DFT results

| formula | space group | case | expt. | theory | remark | result |
|---|---|---|---|---|---|---|
| Zr2NbSi2 | P4/mbm | uniaxial [110] strain of -1.2% | - | SG4 | - | density of states within about 0.2 eV of the Fermi level 0.407 states/eV per atom; energy relative to the unstrained cell 2.282 meV/atom; uniaxial stress, positive in tension -3.317 GPa |
| SrZnO2 | Pnma | - | - | r2SCAN+U, scaled to measurement | - | energy of Mn²⁺'s emission from r2SCAN+U 2.20 eV |
| PbHgNpCl6 | P-31c | - | - | r2SCAN+rVV10 | - | energy above hull 178 meV/atom; cohesive energy 3.45 eV/atom; density 4.51 g/cm³; formation energy with spin-orbit coupling -1.551 eV/atom |
| Ra4La2RuSbO12 | R-3m | - | - | DFT (r2SCAN) | - | formation energy -2.71 eV/atom |
| RbCeCuSe3 | Cmcm | - | - | hybrid DFT (HSE06) | - | calculated least direct gap 1.80 eV; calculated band gap with spin-orbit coupling 1.56 eV |
| ScIrCu | Imma | (010) surface | - | DFT (r2SCAN) | - | surface energy 1.97 J/m2 |
| Sr3GeO5 | P-43m | on the lattice of Ba3GeO5 | - | hybrid DFT (HSE06) | - | calculated smallest direct gap 3.480 eV |
| MgV2O2F6 | P1 | - | - | r2SCAN+U | - | electron density of states mass 7.3 m_e; effective density of conduction states at 300 K 5e+20 per cm³; distance to the next conduction band of its spin 0.63 eV; distance to the conduction bottom of the other spin 0.83 eV; hole density of states mass 19 m_e; effective density of valence states at 300 K 2.1e+21 per cm³ |
| CaPtP | I41md | - | - | DFT (r2SCAN) | - | permittivity at 633 nm (ε1) 4.7; permittivity at 633 nm (ε2) 16 |
| La3AuZn2 | P4/mmm | - | - | DFT (r2SCAN) | - | wavelength (dip in reflectance) 610 nm; reflectance (dip in reflectance) 60 % |
| MnIr | P-6m2 | - | MnIr (P4/mmm): volume = 13.53 Å³/atom (diffraction) | DFT (r2SCAN) | - | volume 13.9 Å³/atom |
| MgTe (10-10)/MgB4 (100) heterostructure | - | - | - | r2SCAN+rVV10 with HSE06 band edges | - | valence offset (film less substrate) -1.49 eV; conduction offset (film less substrate) 0.947 eV |
| HfSi | Cmcm | - | - | DFT (r2SCAN) | - | states at Fermi level with spin-orbit coupling 0.21 per eV per atom; cohesive energy with spin-orbit coupling 6.19 eV/atom |
| RbPb2NpCl8 | P2/m | - | - | r2SCAN+U | - | field gradient Vzz (Rb) 2.05 ×10²¹ V/m²; field gradient's asymmetry (Rb) 0.12; quadrupole coupling size (Rb) 6.62 MHz; highest NQR line (Rb) 3.32 MHz; field gradient Vzz (Pb) 9.99 ×10²¹ V/m²; field gradient's asymmetry (Pb) 0.92 |
| dolomite CaMg(CO3)2 | - | O vacancy defect, growth conditions most conducive to defect formation | - | r2SCAN with HSE06 band edges | - | formation energy with Fermi level in mid gap 2.48 eV |
| RbInGa2Cl8 | P-3 | - | - | r2SCAN+rVV10 | - | electron mass (in the ab plane) 0.60 m_e; electron mass (along c) 0.54 m_e |
| Cs3As2Cl9 | P-3m1 | holes | - | HSE06 + spin-orbit coupling | - | Seebeck coefficient at 300 K (doping 1e+18 per cm³) 517 μV/K; Seebeck coefficient at 300 K (doping 1e+19 per cm³) 320 μV/K; Seebeck coefficient at 300 K (doping 1e+20 per cm³) 138 μV/K; Seebeck coefficient at 300 K (doping 1e+21 per cm³) 30 μV/K |
| Ba2Pb | Pnma | - | - | HSE06 + spin-orbit coupling | - | undoped carriers of each sign (300 K) 4.3e+16 per cm³; undoped carriers of each sign (600 K) 2.4e+18 per cm³; undoped carriers of each sign (900 K) 1.4e+19 per cm³ |
| CsLaCdTe3 | Cmcm | - | - | hybrid DFT (HSE06) | - | longest distance from Cd to its first shell of neighbours 2.912 Å |
| CsK3Zn2Sn2 | Pm | - | - | DFT (r2SCAN) | - | mean Bader basin volume (Cs) 42.6 Å³; mean Bader basin volume (K) 26.5 Å³; mean Bader basin volume (Zn) 32.2 Å³; mean Bader basin volume (Sn) 57.6 Å³ |
| HgZnTe2 | Pmn21 | electrons | - | r2SCAN + spin-orbit coupling | The undoped crystal's own electrons and holes change the coefficient by 10 μV/K or more up to 10¹⁸ per cm³ at 900 K, and the second set's often at heavier doping and lower temperature too. Those values hang on the gap, and on giving electrons and holes the same relaxation time. r2SCAN usually makes a gap too narrow. HSE06 gives these bands a gap of 0.69 eV | highest power factor over relaxation time (600 K) 2.1 ×10¹⁰ W/(m K² s); highest power factor over relaxation time (900 K) 4.9 ×10¹⁰ W/(m K² s) |
| Mg4In3Ga2 | C2/m | - | - | DFT (r2SCAN) | - | resistivity times mean free path along worst axis 25.0 ×10⁻¹⁶ Ω m² |
| Li2UPuF8 | I-4 | - | - | r2SCAN+U | - | magnetisation 0.14 T |
| ordered Ge0.125Si0.875 | R-3m | - | - | LDA+SOC | - | density of states within about 0.2 eV of the Fermi level 0.443 states/eV per atom |
| La2Pt2Ag3 | C2/m | - | - | DFT (r2SCAN) | - | colour CIELAB (L*) 72; colour CIELAB (a*) 3; colour CIELAB (b*) 3; colour CIELAB (C*) 4 |
| amorphous tin aluminum silicon zinc oxide (Al/(Sn+Al+Si+Zn) = 0.26, Si/(Sn+Al+Si+Zn) = 0.16, Zn/(Sn+Al+Si+Zn) = 0.09) | - | - | - | r2SCAN+rVV10 | a learned potential made the glass | density 5.127 g/cm³; Young's modulus 130.103 GPa; mean coordination of the cations 5.147; mean bond length 1.947 Å; formation energy -2.267 eV/atom |
| GeHSe | Immm | - | - | r2SCAN+rVV10 shifted to the HSE06 gap | - | refractive index at 589 nm (along a) 9.50; refractive index at 589 nm (along b) 9.45; refractive index at 589 nm (along c) 2.92 |
| Rb2AgLuCl6 | Fm-3m | - | - | r2SCAN+rVV10 | - | highest NQR line (Cl) 5.82 MHz |
| Co2NiAl3 | C2/m | - | - | BEEF-vdW | - | formation energy -0.43 eV/atom |
| TiTaMnFe | P4mm | - | - | DFT (r2SCAN) | - | field gradient Vzz (Ti) -0.33 ×10²¹ V/m²; field gradient's asymmetry (Ti) 0.00; quadrupole coupling size (Ti) 1.99 MHz; highest NQR line (Ti) 0.427 MHz; field gradient Vzz (Ta) 2.93 ×10²¹ V/m²; field gradient's asymmetry (Ta) 0.00 |
| Y2ScCu | Pnma | - | - | DFT (r2SCAN) | - | interband ε2 (0.5 eV) 50; interband ε2 (0.75 eV) 42; interband ε2 (1 eV) 34; interband ε2 (1.25 eV) 31; interband ε2 (1.5 eV) 27; interband ε2 (2 eV) 19 |
| Sc2CO | R-3m | - | - | DFT (r2SCAN) | - | nearest neighbours (Sc–C) 2.25 Å; nearest neighbours (Sc–O) 2.32 Å |